Calculated properties

| compound | space group | case | measured | theory | result |
|---|---|---|---|---|---|
| tetragonal GeO₂ | - | +3.6% shear, axes [001] and [100] | - | DFT-HSE06 | lowest optical phonon at the zone centre (negative if imaginary) 172.0 cm⁻¹ |
| monoclinic Sn₇GeAs₈Se₈ | P2 | 4 GPa | - | rVV10 | lowest optical phonon at the zone centre (negative if imaginary) 23.84 cm⁻¹ |
| hexagonal MoTiCAs | P6₃mc | - | - | PET-MAD-S 1.6 (machine-learned potential) | lowest optical phonon at the zone centre (negative if imaginary) 93.53 cm⁻¹ |
| tetradymite-type Bi₂Te₂Se | R-3m | +1.5% [1-100] uniaxial strain | - | rVV10 | lowest optical phonon at the zone centre (negative if imaginary) 36.35 cm⁻¹ |
| NbCoNiAl | F-43m | at 4.5 GPa | - | DFT-PBEsol | lowest optical phonon at the zone centre (negative if imaginary) 112.2 cm⁻¹ |
| In2AlPSb2 | Cm | at 4 GPa | - | DFT-r2SCAN | lowest optical phonon at the zone centre (negative if imaginary) 45.65 cm⁻¹ |
| Cd2SnSiAs4 | I-42m | +3.6% uniaxial strain along [100], other dimensions held | - | MACE-MPA-0 (machine-learned potential) | lowest optical phonon at the zone centre (negative if imaginary) 45.19 cm⁻¹ |
| orthorhombic Al₃Co | Cmcm | - | - | EAM (force field) | lowest optical phonon at the zone centre (negative if imaginary) 122.4 cm⁻¹ |
| tetragonal PbLaO₂Cl | I4mm | - | - | SevenNet-l3i5 (machine-learned potential) | lowest optical phonon at the zone centre (negative if imaginary) 68.74 cm⁻¹ |
| LiGaSeS | I212121 | +1.5% biaxial strain in the (001) plane, other dimensions held | - | DFT-PBEsol | lowest optical phonon at the zone centre (negative if imaginary) 84.72 cm⁻¹; mean electronic relative permittivity 5.499; long-wavelength refractive index (mean over directions) 2.345 |
| MgZn2In2Se6 | P1 | +2% biaxial strain in the (100) plane, other dimensions held | - | MACE-MPA-0 (machine-learned potential) | lowest optical phonon at the zone centre (negative if imaginary) 44.15 cm⁻¹ |
| orthorhombic ZnCd₃S₄ | Amm2 | - | - | DFT-PBEsol | lowest optical phonon at the zone centre (negative if imaginary) 42.21 cm⁻¹; mean lattice thermal conductivity at 300 K 9.103 W/(m K); mean lattice thermal conductivity at 300 K with a single isotope of each element 9.483 W/(m K) |
| trigonal SbSeBr | P3m1 | - | - | r2SCAN+D3(BJ) | lowest optical phonon at the zone centre (negative if imaginary) 72.97 cm⁻¹; mean lattice thermal conductivity at 300 K 1.750 W/(m K); lattice thermal conductivity across the c axis at 300 K 2.286 W/(m K); mean lattice thermal conductivity at 300 K with a single isotope of each element 1.756 W/(m K) |
| tetragonal Cs₂H₂S | I4/mmm | - | - | PET-OMAD-S (machine-learned potential) | lowest optical phonon at the zone centre (negative if imaginary) -244.7 cm⁻¹ |
| monoclinic TiSrO₃ | P2₁/m | uniaxially strained by +3% along [001], zero transverse strain | unstrained TiSrO3 (Pm-3m): electronic permittivity 5.8 (powder, infrared reflectivity fit), refractive index 2.4254 (at 560 nm, 293 K) | DFT-r2SCAN | lowest optical phonon at the zone centre (negative if imaginary) 59.26 cm⁻¹; mean electronic relative permittivity 3.311; long-wavelength refractive index (mean over directions) 1.820 |
| stannite CdCu₂GeSe₄ | I-42m | +1.6% [100] uniaxial strain | - | DFT-PBEsol | lowest optical phonon at the zone centre (negative if imaginary) 43.11 cm⁻¹ |
| orthorhombic Au₅Ta | Cmmm | - | - | DFT-r2SCAN | lowest optical phonon at the zone centre (negative if imaginary) 47.07 cm⁻¹ |
| tetragonal ZnGaRu₄Sc₂ | P4/mmm | - | - | PET-MAD-S 1.6 (machine-learned potential) | lowest optical phonon at the zone centre (negative if imaginary) 58.79 cm⁻¹ |
| monoclinic Li₂GeSe₃ | Cm | - | - | MACE-MPA-0 (machine-learned potential) | lowest optical phonon at the zone centre (negative if imaginary) 35.32 cm⁻¹ |
| Sc3AlN4 | Cmmm | - | - | DFT-r2SCAN | lowest optical phonon at the zone centre (negative if imaginary) 180.4 cm⁻¹; mean lattice thermal conductivity at 300 K 13.61 W/(m K); mean lattice thermal conductivity at 300 K with a single isotope of each element 13.61 W/(m K) |
| rhombohedral Ga₂In₃P₄Sb | R3m | ε_biax = +1.6% in the (0001) plane | - | N12 | lowest optical phonon at the zone centre (negative if imaginary) 26.24 cm⁻¹ |
| rhombohedral AlGa₄P₃As₂ | R3m | ε_biax = +1.5% in the (10-10) plane | - | DFT-r2SCAN | lowest optical phonon at the zone centre (negative if imaginary) 49.72 cm⁻¹; mean electronic relative permittivity 9.767; long-wavelength refractive index (mean over directions) 3.125 |
| rock-salt SrO | Fm-3m | +1.6% biaxial strain in the (001) plane, other dimensions held | unstrained SrO (rock-salt, Fm-3m): refractive index 1.87 (at 589 nm); unstrained SrO (rocksalt, Fm-3m): electronic permittivity 3.46 | r2SCAN+D3(BJ)-ATM | lowest optical phonon at the zone centre (negative if imaginary) 187.2 cm⁻¹; mean electronic relative permittivity 3.506; long-wavelength refractive index (mean over directions) 1.872; birefringence (extraordinary less ordinary index) 0.003 |
| trigonal MoNb₅C₃N₃ | P3m1 | - | - | PET-OMAD-S (machine-learned potential) | lowest optical phonon at the zone centre (negative if imaginary) 82.19 cm⁻¹ |
| tetragonal NaLaOSe | P4/nmm | - | - | SevenNet-l3i5 (machine-learned potential) | lowest optical phonon at the zone centre (negative if imaginary) 52.77 cm⁻¹ |
| tetragonal Mo₅VGe₂ | P-4m2 | - | - | DFT-HSE06 | lowest optical phonon at the zone centre (negative if imaginary) 149.4 cm⁻¹ |
| tetragonal Zn₂MnBa₂As₂O₂ | I4/mmm | ε_biax = +1% in the (001) plane, all other strains zero | - | DFT-PBEsol | lowest optical phonon at the zone centre (negative if imaginary) 57.02 cm⁻¹ |
| tetragonal Li₂RbCsSe₂ | P4mm | - | - | DFT-PBEsol | lowest optical phonon at the zone centre (negative if imaginary) 60.80 cm⁻¹; mean electronic relative permittivity 4.397; mean lattice thermal conductivity at 300 K 1.206 W/(m K); lattice thermal conductivity across the c axis at 300 K 1.501 W/(m K); lattice thermal conductivity along the c axis at 300 K 0.618 W/(m K); mean lattice thermal conductivity at 300 K with a single isotope of each element 1.221 W/(m K) |
| monoclinic K₂RbCsI₄ | P2/m | 1 GPa | - | DFT-r2SCAN | lowest optical phonon at the zone centre (negative if imaginary) 22.58 cm⁻¹; mean electronic relative permittivity 2.804; long-wavelength refractive index (mean over directions) 1.674 |
| Ga2SiTe | I-42d | +1% uniaxial strain along [001] | - | DFT-r2SCAN | lowest optical phonon at the zone centre (negative if imaginary) 65.38 cm⁻¹; mean electronic relative permittivity 12.33; long-wavelength refractive index (mean over directions) 3.511 |
| rhombohedral Al₅P₃BiSb | R3m | - | - | PET-MAD-S 1.6 (machine-learned potential) | lowest optical phonon at the zone centre (negative if imaginary) 35.84 cm⁻¹ |
| hexagonal Ta₂BP | P6₃/mmc | - | - | DFT-HSE06 | lowest optical phonon at the zone centre (negative if imaginary) 103.5 cm⁻¹ |